crystal & symmetry & system & lab value & theory & cell volume per atom [Å^3/atom] \\
\hline
Y2Ga2Te & R-3m & - & - & r²SCAN & 24.4 \\
tetragonal YLuV2Se8 & I-4, #82 & under biaxial strain of +0.75% in the (001) plane & - & TM & 24.5 \\
BaSr4Fe5O15 & Cmmm & - & - & r2SCAN+U & 11.6 \\
Be2Cd2Se3Te & Pm & - & - & SG4 & 23.4 \\
cubic ordered Zr0.5Ti0.5Co & Fm-3m, #225 & - & - & r²SCAN & 15.0 \\
trigonal copper monoxide (CuO) & P3_221, #154 & - & CuO (C2/c): volume = 9.85 Å³/atom (diffraction) & LDA & 8.8 \\
CaCd2Sb2 & P-3m1 & at 4 GPa & CaCd2Sb2 (P-3m1) at ambient pressure: volume = 28.44 Å³/atom (diffraction) & PET-OMAD-S (machine-learned potential) & 25.7 \\
Cd2FeGeO4 & P1 & - & - & r2SCAN+U & 13.7 \\
trigonal Sr3Ag2Sn2P4 & P-3m1, #164 & - & - & GGA-PBEsol & 23.7 \\
SnSiO4 & I-4 & +3% biaxial strain in the (001) plane & - & HSE & 19.1 \\
tetragonal ordered AlSb0.5As0.5 & P-4m2, #115 & - & - & HSEsol & 25.5 \\
orthorhombic MnCu5Zn6 & Immm, #71 & - & - & r²SCAN & 12.8 \\
C6I6 & P21/c & - & volume = 25.07 Å³/atom (100 K, diffraction) & PET-OMAD-S+D3(BJ) (machine-learned potential) & 22.4 \\
trigonal ordered In0.5Ga0.25Al0.25P & P3m1, #156 & - & - & GGA-PBEsol & 22.8 \\
triclinic LaMnAlO4 & P1, #1 & - & - & r2SCAN+U & 11.1 \\
monoclinic scandium orthoarsenate (ScAsO4) & P2_1/c, #14 & - & - & r²SCAN & 10.4 \\